Y2Zn2Al (Cmmm) was studied in r²SCAN, where its wavelength (dip in reflectance) equals 540 nm and its reflectance (dip in reflectance) equals 45 %. Within HISS, orthorhombic NbMo<sub>4</sub>Si (Amm2) (uniaxially strained by +2% along [001]) is found to have a lowest optical phonon at the zone centre (negative if imaginary) of 120.4 cm⁻¹. Within r²SCAN+rVV10, trigonal InSiTe<sub>3</sub> (P-31m) (temp. 300 K) is found to have a median speed (heat carriers along the best direction) of 1.6 km/s and a median lifetime (heat carriers along the best direction) of 16 ps. Within r²SCAN, tetragonal InGaS<sub>2</sub> (I4/mcm) is found to have a quadrupole coupling size (Ga) of 10.4 MHz, a highest NQR line (Ga) of 5.20 MHz, a field gradient Vzz (S) of -7.06 ×10²¹ V/m², a field gradient's asymmetry (S) of 0.87, a quadrupole coupling size (S) of 11.8 MHz and a highest NQR line (S) of 6.62 MHz. Within r²SCAN with HSE06 band edges, TiB<sub>2</sub>/c-BN (110) (remark: this method failed its lab check) is found to have an electron barrier of 3.17 eV and a hole barrier of 2.61 eV. Within mBEEF, rhombohedral TaRh<sub>3</sub> (R-3m) is found to have a volume of 14.1 Å³/atom. Measurements on TaRh3 (Pm-3m) find a volume of 14.38 Å³/atom (diffraction). orthorhombic ZrNiB<sub>4</sub> (010) (Cmmm) (film thickness 9.1 Å) was studied in r²SCAN, where its mean distance to the nearest neighbour equals 1.916 Å, its distance between the film's outermost nuclei equals 7.727 Å and its shortest distance between two atoms equals 1.658 Å. Within r²SCAN+rVV10, rhombohedral SnGeO<sub>3</sub> (R-3) (temp. 600 K) is found to have a cubic forces at classical thermal displacements percent of harmonic of 19, a four phonon percent of heat carrying phonons scattering of 5 and a tunnelling percent of conductivity of 4. orthorhombic MoO<sub>3</sub> (100) on zinc-blende AlSb (110) was studied in r²SCAN+rVV10, where its work of separation equals 1.02 J/m², its shortest distance across equals 1.72 Å and its interface dipole equals 2.37 eV. orthorhombic Sn<sub>2</sub>Te<sub>3</sub> (Pnma) was studied in r²SCAN+rVV10, where its calculated least direct gap equals 0.40 eV and its calculated band gap with spin-orbit coupling equals 0.23 eV. A praseodymium-for-potassium substitution (PrK) in KTP-type KSnO(PO<sub>4</sub>) (4a site (0.13, 0.78, 0.26), most favorable growth conditions for the defect) was studied in r²SCAN with HSE06 band edges (remark: further charges may be stable), where its formation energy with Fermi level at valence band top (charge +2) equals -4.17 eV and its formation energy with Fermi level at valence band top (charge 0) equals 3.44 eV. triclinic PNTe (P1) was studied in r²SCAN+rVV10, where its volume equals 19.7 Å³/atom. Within r²SCAN, tetragonal Au<sub>4</sub>Be<sub>3</sub> (I4/mmm) is found to have a colour CIELAB (L*) of 88, a colour CIELAB (a*) of -2, a colour CIELAB (b*) of 11 and a colour CIELAB (C*) of 11. Within r²SCAN+D3(BJ), Hf2NbTe6 (P-31m) (P-31m order with 67% unlike pairs) is found to have a volume of 29.0 Å³/atom. A silicon-on-beryllium antisite (SiBe) in tetragonal ZnBeSi<sub>2</sub>N<sub>4</sub> (I-4) (at the chemical potential limit most favorable to the defect) was studied in r²SCAN with HSE06 band edges (remark: further charges may be stable), where its formation energy with Fermi level in mid gap equals 0.64 eV. SnMoTe4 (Pmmn) was studied in r²SCAN+rVV10 (remark: without LO-TO splitting), where its top optical phonon equals 221 cm-1.